MnCrF5 (C2/c) by HSE06 => computed lowest direct bandgap 4.11 eV
Ba$_{2}$MgTeO$_{6}$ (Fm$\bar{3}$m, no. 225) by HSE06 => computed lowest direct bandgap 3.94 eV
barium carbonate (BaCO$_{3}$) (R3m, no. 160) by r2SCAN => static dielectric constant κ 8; vs experiment: BaCO3 (witherite, Pnma): static permittivity = 8.53 (at 1 MHz)
half-Heusler TiNiGe (F-43m) by GW (G0W0 from PBE) => computed bandgap energy 1.0 eV
Ti$_{4}$C (R$\bar{3}$m, no. 166) by PBEsol => square-wire resistivity ρ (w = 8 nm, T = 300 K) 49.6 μΩ·cm
AuGa (Pnma, no. 62), (110) slab by r2SCAN => E$_{vac}$ − E$_{F}$ 4.5 eV
TiNi$_{2}$Si$_{2}$ (I4/mmm, no. 139) by r2SCAN+rVV10 => mass per unit volume 5.82 g/cm³, E$_{coh}$ per atom 5.53 eV per atom, density of states at the Fermi level 0.69 per eV per atom
InSbSeTe2 (R3m), sheet, 1 layer by PET-OMAD-S+D3(BJ) (machine-learned potential) => energy of cleavage 0.7 J/m^2
CoAlWO$_{6}$ (P312, no. 149) by r2SCAN => mass per unit volume 7.29 g/cm³, energy relative to the most stable decomposition products 43 meV/atom, E$_{coh}$ per atom 5.98 eV per atom
SrMg2Sb2 (P-3m1), +2% biaxial strain in the (0001) plane, other dimensions held by HSE06@PBE => computed minimum direct band gap 1.852 eV
PaBeGe (P4/nmm, no. 129) by r2SCAN => mass per unit volume 9.80 g/cm³, energy relative to the most stable decomposition products 268 meV/atom, E$_{coh}$ per atom 4.88 eV per atom, density of states at the Fermi level 1.15 per eV per atom
hexagonal titanium diboride, at 5 GPa by PET-OMAD-S (machine-learned potential) => elastic stiffness coefficient c$_{44}$ 253.5 GPa, polycrystalline Poisson's ratio ν (Hill average) 0.127, polycrystalline P-wave velocity 11.43 km s⁻¹, polycrystalline transverse sound velocity 7.469 km s⁻¹, θ$_{D}$ from the mean sound velocity 1208 K; vs experiment: TiB2 (AlB2 type, P6/mmm) at ambient pressure: Poisson's ratio = 0.11; TiB2 (P6/mmm) at ambient pressure: C44 = 262.6 GPa (single crystal, 300 K), longitudinal speed of sound = 11.3 km/s (ceramic, ultrasonic velocity), transverse speed of sound = 7431 m/s, or 7.431 km/s (ceramic), Debye temperature = 820 K (calorimetric, low-temperature heat capacity)